{"compound": "Ta₃Sb (tantalum antimonide)", "space_group": "Pm3̄n, no. 223", "system": "electron carriers", "method": "HSE06 + spin-orbit coupling", "maximum S²σ/τ at room temperature [×10¹⁰ W/(m K² s)]": 3.2, "maximum S²σ/τ at 600 K [×10¹⁰ W/(m K² s)]": 7.8, "maximum S²σ/τ at 900 K [×10¹⁰ W/(m K² s)]": 10}
{"compound": "geikielite (MgTiO3)", "space_group": "R-3", "system": "Mg 2p3/2 core level", "method": "HSE06 hybrid DFT", "core-level-to-VBM binding energy difference [eV]": 46.42}
{"compound": "Pd₂S₃ (palladium sulfide)", "space_group": "Pmmn, no. 59", "method": "optB86b-vdW", "exfoliation energy [meV/Å^2]": 22.0}
{"compound": "SrCaIr4", "space_group": "F-43m", "method": "r2SCAN meta-GGA", "interband contribution to ε_2 at 0.5 eV": 50, "interband contribution to ε_2 at 0.75 eV": 46, "interband contribution to ε_2 at 1 eV": 35, "interband contribution to ε_2 at 1.25 eV": 48, "interband contribution to ε_2 at 1.5 eV": 66, "interband contribution to ε_2 at 2 eV": 35}
{"compound": "ordered Hf₀.₅Zr₀.₅O₂", "space_group": "P2₁, no. 4", "method": "r2SCAN meta-GGA", "D_calc [g/cm³]": 8.20, "energy of cohesion [eV/atom]": 7.66}
{"compound": "Mg₃Ru₂ intermetallic", "space_group": "P4₁32, no. 213", "method": "r2SCAN meta-GGA", "Ru 4d PDOS at E_F (states/eV/Ru atom)": 0.58}
{"compound": "BaCa3CdTe5", "space_group": "Cm", "method": "r2SCAN meta-GGA", "lowest zone-centre optic mode frequency (negative when imaginary) [cm⁻¹]": 33.12}
{"compound": "MgGa2Te2Se2", "space_group": "P1", "system": "at 300 K", "method": "r²SCAN+rVV10", "phonon frequency below which 50% of the heat is carried for a grain size of 100 nm [cm⁻¹]": 42, "phonon frequency below which 90% of the heat is carried for a grain size of 100 nm [cm⁻¹]": 86}
{"compound": "Sc4GeTe4", "space_group": "C2/m", "system": "neutral Ge vacancy, Ge-rich", "method": "r²SCAN+rVV10", "formation enthalpy [eV]": 2.7}
{"compound": "trititanium aluminide (Ti₃Al)", "space_group": "Pm3̄n, no. 223", "method": "SG4", "remark": "doubtful", "DOS within ~0.2 eV of E_F [states/eV per atom]": 1.328}
{"compound": "La₆CTe₅", "space_group": "C2/m, no. 12", "method": "r²SCAN+rVV10", "⟨V_Bader⟩(La) [Å^3]": 24.3, "⟨V_Bader⟩(C) [Å^3]": 23.8, "⟨V_Bader⟩(Te) [Å^3]": 41.9}
{"compound": "MgAl₂Si₂O₈", "space_group": "Cmce, no. 64", "method": "r2SCAN meta-GGA", "electronic part of the relative permittivity at the r²SCAN level": 2.94}
{"compound": "Cu2AlBS4", "space_group": "I-4", "system": "(102) surface, ending in S over Cu2AlBS2, from the bulk band edges", "method": "HSE06 hybrid DFT", "surface electron affinity [eV]": 3.3}
{"compound": "Co3Cu2Ga8", "space_group": "Cmmm", "method": "r2SCAN meta-GGA", "interband contribution to ε_2 at 0.5 eV": 69, "interband contribution to ε_2 at 0.75 eV": 42, "interband contribution to ε_2 at 1 eV": 32, "interband contribution to ε_2 at 1.25 eV": 29, "interband contribution to ε_2 at 1.5 eV": 20, "interband contribution to ε_2 at 2 eV": 16}
{"compound": "NiSn₂ intermetallic", "space_group": "Fm3̄m, no. 225", "method": "r2SCAN meta-GGA", "N(E_F) with SOC [per eV per atom]": 0.37}
{"compound": "chalcopyrite copper gallium telluride", "space_group": "I4̄2d, no. 122", "method": "PET-OMAD-S (machine-learned potential)", "V/N [A^3/atom]": 27}
{"compound": "monoclinic iron germanide (010)", "system": "FeGe-terminated, with FeGe beneath", "method": "r2SCAN meta-GGA", "Δz of surface Fe (positive away from the slab center) [Å]": -0.07}
{"compound": "FePd₃ intermetallic", "space_group": "I4/mmm, no. 139", "system": "(100)-oriented surface, 5.8 Å film", "method": "MEAM (force field)", "surface energy per unit area [J/m2]": 2.0}
{"compound": "NaLi₂SF", "space_group": "P3m1, no. 156", "method": "HSE06 hybrid DFT", "calculated E_g^dir [eV]": 4.13}
{"compound": "MgZn2Ga2", "space_group": "I4/mmm", "method": "r2SCAN meta-GGA", "DOS at the Fermi level [per eV per atom]": 0.20}
{"compound": "CaIrNiP2", "space_group": "I-4m2", "system": "(100) surface, 3.9 Å film", "method": "PET-OMat-S (machine-learned potential)", "surface energy per unit area [J/m2]": 0.9}
{"compound": "CrPd15Zn4", "space_group": "P4/mmm", "method": "r2SCAN meta-GGA", "avg. Bader charge (Cr) [e]": 1.04, "avg. Bader charge (Pd) [e]": -0.22, "avg. Bader charge (Zn) [e]": 0.58}
{"compound": "Sr2NiPt3Ga4", "space_group": "P-4m2", "method": "r2SCAN meta-GGA", "K_0 [GPa]": 102}
{"compound": "In₂Ga₂PAs₃", "space_group": "P3m1, no. 156", "system": "+3.6% uniaxial strain along [0001], other dimensions held", "method": "PET-OMAD-S (machine-learned potential)", "E_strain [meV atom⁻¹]": 12.23, "σ_uniaxial (tensile > 0) [GPa]": 4.204}
{"compound": "LiCl(100)/AgAlTe₂(103) junction", "method": "r²SCAN+rVV10 with HSE06 band edges", "valence-band offset (LiCl minus AgAlTe₂) [eV]": -2.80, "conduction-band offset (LiCl minus AgAlTe₂) [eV]": 3.13}
{"compound": "Mg3P2", "space_group": "Pn-3m", "method": "r2SCAN meta-GGA", "V/N [A^3/atom]": 21, "experimental value": "volume = 20.75 Å³/atom (diffraction)"}
{"compound": "ZnSb2F8", "space_group": "C2/m", "system": "electrons", "method": "HSE06 + spin-orbit coupling", "Seebeck coefficient S at room temperature and doping concentration 1e+18 cm⁻³ [uV/K]": -608, "Seebeck coefficient S at room temperature and doping concentration 1e+19 cm⁻³ [uV/K]": -411, "Seebeck coefficient S at room temperature and doping concentration 1e+20 cm⁻³ [uV/K]": -225, "Seebeck coefficient S at room temperature and doping concentration 1e+21 cm⁻³ [uV/K]": -98}
{"compound": "U₂NpN₆ (uranium neptunium nitride)", "space_group": "C2/m, no. 12", "method": "r2SCAN meta-GGA", "magnitude of the Np spin magnetic moment with spin-orbit coupling [Bohr magnetons]": 0.92, "total spin mag. moment incl. SO coupling [μB per formula unit]": 0.90}
{"compound": "CuAuIn₂S₄ (copper gold indium sulfide)", "space_group": "Fmm2, no. 42", "method": "r2SCAN meta-GGA", "absolute value of the nuclear quadrupole coupling constant of indium [MHz]": 103, "highest-frequency In NQR line [MHz]": 16.3}
{"compound": "Ca₃Rh₈B₆ (calcium rhodium boride)", "space_group": "Fmmm, no. 69", "method": "r²SCAN + spin-orbit coupling", "remark": "The undoped crystal's own electrons and holes change the coefficient by 10 μV/K or more up to 10²¹ per cm³ at 300 K, up to 10²¹ at 600 K and up to 10²¹ at 900 K, and the second set's often at heavier doping and lower temperature too. Those values, of which some even have their sign reversed, hang on the overlap, and on giving electrons and holes the same relaxation time. r2SCAN can close a real gap", "intrinsic Seebeck coefficient along the a axis at room temperature [uV/K]": -3, "intrinsic Seebeck coefficient along the a axis at 600 K [uV/K]": -5, "intrinsic Seebeck coefficient along the a axis at 900 K [uV/K]": -5, "undoped b-axis Seebeck coefficient at room temperature [uV/K]": -3, "undoped b-axis Seebeck coefficient at 600 K [uV/K]": -10, "undoped b-axis Seebeck coefficient at 900 K [uV/K]": -14}
{"compound": "BaMg₂Ag₄ intermetallic", "space_group": "I4/mmm, no. 139", "system": "(101)-oriented surface, terminated by half a plane of Ba, with Mg beneath", "method": "r2SCAN meta-GGA", "work function [eV]": 2.6}
{"compound": "ScCoC₂ (scandium cobalt carbide)", "space_group": "P4/nmm, no. 129", "method": "r2SCAN meta-GGA", "slope of ω(P) for the highest-energy phonon [cm-1/GPa]": 4.3, "Grüneisen parameter γ_i of the highest-wavenumber mode": 0.77, "minimum mode Grüneisen parameter γ_min (ω ≥ 50 cm-1)": 0.67, "K_0 [GPa]": 215}